First-principles data

Formula  Symmetry  System  Functional  Remark  Result  expt.
KAuS5  Ibam, #72  -  DFT (r2SCAN)  -  hole mass (along b) 2.2 m_e; hole mass (along c) 3.2 m_e; hole mass (along a) 3.3 m_e  -
Rh2GeAs  P21/m  -  DFT (r2SCAN)  -  computed band gap 0.00 eV  -
Bi2CuO3(SO4)  C2/c  -  DFT (r2SCAN)  -  hole mass (at 6° from the normal to the bc plane) 25 m_e  -
Ba3Cr2S6  R-3c, #167  -  DFT (r2SCAN)  -  field gradient Vzz (Ba) 8.60 ×10²¹ V/m²; field gradient's asymmetry (Ba) 0.83; quadrupole coupling size (Ba) 49.1 MHz; highest NQR line (Ba) 27.2 MHz; field gradient Vzz (S) -5.58 ×10²¹ V/m²; field gradient's asymmetry (S) 0.34  -
LiHfRhPb  F-43m, #216  -  vdW-DF3-opt1  -  lowest optical phonon at the zone centre (negative if imaginary) 129.6 cm⁻¹  -
Pd3Pt3Ag2  C2/m, #12  -  DFT (r2SCAN)  -  nearest neighbours (Pt–Pt) 2.64 Å; nearest neighbours (Ag–Ag) 2.78 Å; nearest neighbours (Pd–Pt) 2.78 Å  -
Heusler Co2FeSn  Fm-3m  -  DFT (r2SCAN)  -  reflectance (450 nm) 45 %; reflectance (550 nm) 64 %; reflectance (633 nm) 64 %; reflectance (650 nm) 63 %  -
monolayer PtTe2 in contact with Pb(111)  -  -  r2SCAN+rVV10  -  unrelaxed work of separation 0.513 J/m²; spacing 3.20 Å; work function of the contact 3.90 eV; change of vacuum level on adding the sheet 0.589 eV  -
Rb2KTlCl4  P2/m, #10  -  r2SCAN+rVV10  -  field gradient Vzz (K) 0.33 ×10²¹ V/m²; field gradient's asymmetry (K) 0.23; quadrupole coupling size (K) 0.483 MHz; highest NQR line (K) 0.243 MHz; field gradient Vzz (Tl) 1.34 ×10²¹ V/m²; field gradient's asymmetry (Tl) 0.90  -
wurtzite aluminum nitride  P63mc, #186  nitrogen-site sulfur complexed with a native nitrogen interstitial  hybrid DFT (HSE06)  the host may rearrange around S_N–N_i(-2)  metastable transition level above valence band (-1/-2) 3.78 eV; metastable transition level below conduction band (-1/-2) 1.81 eV  -
L10 TaIr  -  uniaxial [100] strain of +1.5%, laterally clamped  mBEEF  -  density of states within about 0.2 eV of the Fermi level 0.696 states/eV per atom; mean Fermi velocity 6.630 10⁵ m/s; energy relative to the unstrained cell 4.963 meV/atom; uniaxial stress, positive in tension 7.018 GPa  -
calcium magnesium orthosilicate olivine  -  -  RPBE  -  volume 13.0 Å³/atom  volume = 12.20 Å³/atom (diffraction)
Au3Si  I4/mmm, #139  -  r2SCAN, with independent particles  -  film's extinction coefficient k at 193 nm 1.73; film's refractive index n at 193 nm 1.44  -
Y2FeS5  P21, #4  -  r2SCAN+rVV10  -  density 4.30 g/cm³; energy above competing phases 55 meV/atom; cohesive energy 5.30 eV/atom; states at Fermi level 0.10 per eV per atom  -
MgFeIr4Ga2  P4/mmm, #123  -  DFT (r2SCAN)  -  bulk modulus 231 GPa  -
InGa4P2As3  R3m  +2.4% biaxial strain in the (0001) plane  r2SCANh  -  volume 23.5 Å³/atom  -
P-6m2 WN(0001) on Fd-3m Gd2Sn2O7(110)  -  -  r2SCAN+rVV10  -  shortest distance across 1.73 Å; interface dipole 1.85 eV  -
AgBiZnO4  Imma  -  DFT (r2SCAN)  -  volume 13.8 Å³/atom  -
Mg3CdS3Se  Cm, #8  -  DFT (PBEsol)  -  lowest optical phonon at the zone centre (negative if imaginary) 55.44 cm⁻¹  -
Ta4CoAl  P4/mcc, #124  neutral oxygen in an interstitial position, 24-atom cell, chemical potentials of the pure elements  r2SCAN+rVV10  -  formation energy -2.71 eV  -
KTaOBr4  C2  -  r2SCAN+rVV10  -  mean Bader basin volume (K) 20.3 Å³; mean Bader basin volume (Ta) 11.1 Å³; mean Bader basin volume (O) 14.7 Å³; mean Bader basin volume (Br) 35.3 Å³  -
CsHoCdTe3  Cmcm  Cd on Cs's site, in the growth that favours it most  r2SCAN+rVV10 with HSE06 band edges  -  formation energy with Fermi level at valence band top (charge +1) 0.76 eV; formation energy with Fermi level at valence band top (charge 0) 1.46 eV; formation energy with Fermi level at valence band top (charge -1) 2.35 eV  -
GdMnTeO6  C2/c, #15  -  r2SCAN+U  -  effective density of valence states at 300 K 6.6e+19 per cm³; distance to the next valence band of its spin 0.05 eV; distance to the valence top of the other spin 1.62 eV  -
calcium ferrite-type CaAl2O4  Pnma, #62  -  DFT (r2SCAN)  -  bulk modulus 205 GPa  -